[r2SCAN+rVV10 with HSE06 band edges] Ag2MgSnSe4 (space group I-4), Se vacancy, in the growth that favours it most (remark: further charges may be stable): formation energy with Fermi level at valence band top (charge +2) = 1.37 eV, formation energy with Fermi level at valence band top (charge +1) = 1.61 eV, formation energy with Fermi level at valence band top (charge 0) = 1.87 eV
[DFT (r2SCAN)] ZnPd₂Ca₂ (space group C2/c): formation energy = -0.69 eV/atom
[DFT (r2SCAN)] Rb₂B₁₂H₁₂ (space group Fm-3), calculated at 300 K: isochoric heat capacity = 1.29 MJ/(m³ K)
[DFT (r2SCAN)] ZrCuCsS₃ (space group Cmcm): shear modulus = 28.8 GPa, Young's modulus = 70.7 GPa, Poisson ratio = 0.23, density = 4.40 g/cm³, hydrostatic bulk modulus = 40.9 GPa, universal anisotropy index = 1.1
[hybrid DFT (HSE06)] Zn2TeSe (space group R3m), Al on Zn's site, site 3a at 0 0 0: transition level above valence band (+1/0) = 1.53 eV, transition level below conduction band (+1/0) = 0.02 eV
[r2SCAN with HSE06 band edges] zircon-type ZrSiO₄, Al on the Si site (Al_Si) (remark: further charges may be stable): zero phonon line (electron capture at charge 0) = 5.42 eV, relaxation energy (electron capture at charge 0) = 1.14 eV, mean phonon energy (electron capture at charge 0) = 63 meV, lower bound on the Huang Rhys factor (electron capture at charge 0) = 18.3, classical barrier to nonradiative capture (electron capture at charge 0) = 4.00 eV, emission peak if radiative (electron capture at charge 0) = 4.28 eV
[DFT-PBEsol] CoPtNi2Ge2 (space group P4mm): density of states within about 0.2 eV of the Fermi level = 0.711 states/eV per atom
[hybrid DFT (HSE06)] In₂Se₅(100) slab (space group I4/m), top layer 2 Se, then In₂Se, from the bulk band edges: surface electron affinity = 4.60 eV
[hybrid DFT (HSE06)] Zn₄CuCaBaGe₃ (space group P-4m2), -1.5% equibiaxial strain in (001): volume = 19.8 Å³/atom
[DFT (r2SCAN)] Zn₅Ag₅Ba₂ (space group Pmmm): calculated band gap = 0.00 eV
[r2SCAN+rVV10] Cs2TaSeBr5 (space group I4mm): energy above hull = 0.0 meV/atom, cohesive energy = 3.76 eV/atom, density = 5.06 g/cm³, formation energy with spin-orbit coupling = -1.531 eV/atom
[r2SCAN+rVV10 with HSE06 band edges] Ga₂Ag₂TeSe₃ (space group C2), F on the Te site (F_Te), at the allowed chemical potentials that minimize its formation energy: formation energy with Fermi level at valence band top (charge +1) = 0.93 eV, formation energy with Fermi level at valence band top (charge 0) = 2.25 eV, formation energy with Fermi level at valence band top (charge -1) = 2.79 eV
[r2SCAN+rVV10] C₇H₃AgN₂O₂S (space group P2₁/c): nearest neighbours (C–H) = 1.08 Å, nearest neighbours (C–O) = 1.26 Å, nearest neighbours (N–N) = 1.28 Å, nearest neighbours (C–N) = 1.37 Å, nearest neighbours (C–C) = 1.38 Å, nearest neighbours (N–S) = 1.70 Å
[r2SCAN+U shifted to the HSE06 gap] MnGe₂F₆ (space group P2₁/c): refractive index at 589 nm (along b) = 1.58, refractive index at 589 nm (at 10° from a) = 1.59, refractive index at 589 nm (nearly perpendicular to the ab plane) = 1.70
[r2SCAN+rVV10] NaBaSb (space group P-62m): calculated least direct gap = 1.12 eV, calculated band gap with spin-orbit coupling = 1.02 eV
[DFT (r2SCAN)] ZnPtCoTi(100) slab (space group F-43m), top layer a half-occupied layer of TiZn, then CoPt: outer atoms move out from slab middle (Ti) = -0.23 Å, outer atoms move out from slab middle (Zn) = -0.15 Å
[hybrid DFT (HSE06)] Al₃Fe₂Ca (space group P4/mmm), shear strain of +3.38% between the [110] and [001] directions: lowest optical phonon at the zone centre (negative if imaginary) = 107.5 cm⁻¹
[DFT (r2SCAN)] AlGaSb₂ (space group P-4m2): shear modulus (Hill average) = 33.45 GPa, Young's modulus (Hill average) = 83.41 GPa, elastic constant C11 = 105.4 GPa, elastic constant C12 = 20.36 GPa, elastic constant C13 = 39.23 GPa
[HISS+SOC] beta-Sn (space group I4₁/amd), -1.5% [110] uniaxial strain: calculated band gap = 0.00 eV; vs measured: unstrained Sn (I41/amd): band gap = 0 eV (a metal, no gap)
[r2SCAN+rVV10] P-4m2 AlGaAs2(100) [zincblende (110)] on Pm-3m Ca3SnO(110): work of separation = 0.939 J/m², shortest distance across = 2.70 Å, interface dipole = 2.04 eV
[DFT (r2SCAN)] Au₂Mg₂Sr (space group P4/mmm): permittivity at 633 nm (ε1) = -16, permittivity at 633 nm (ε2) = 7.9
[r2SCAN+U] Mn2(PO4)3 (space group R-3): states at the Fermi level per eV per atom of its element (Mn 3d) = 0.10, states at the Fermi level per eV per atom of its element (P 3p) = 0.005, states at the Fermi level per eV per atom of its element (O 2p) = 0.59
[DFT (r2SCAN)] AcSnF7 (space group P21): electrons per atom (filled shells, Sn 5p) = 0.6, band centre from the valence band top (filled shells, Sn 5p) = -3.20 eV, electrons per atom (filled shells, F 2p) = 5.6, band centre from the valence band top (filled shells, F 2p) = -1.42 eV
[r2SCAN+rVV10] a-Ge₀.₁₇As₀.₁Te₀.₇₃ (remark: a learned potential made the glass; this method failed its lab check; its conductivities tend to be low): Allen-Feldman thermal conductivity at 300 K = 0.123 W/(m K), thermal diffusivity at 300 K = 0.107 mm²/s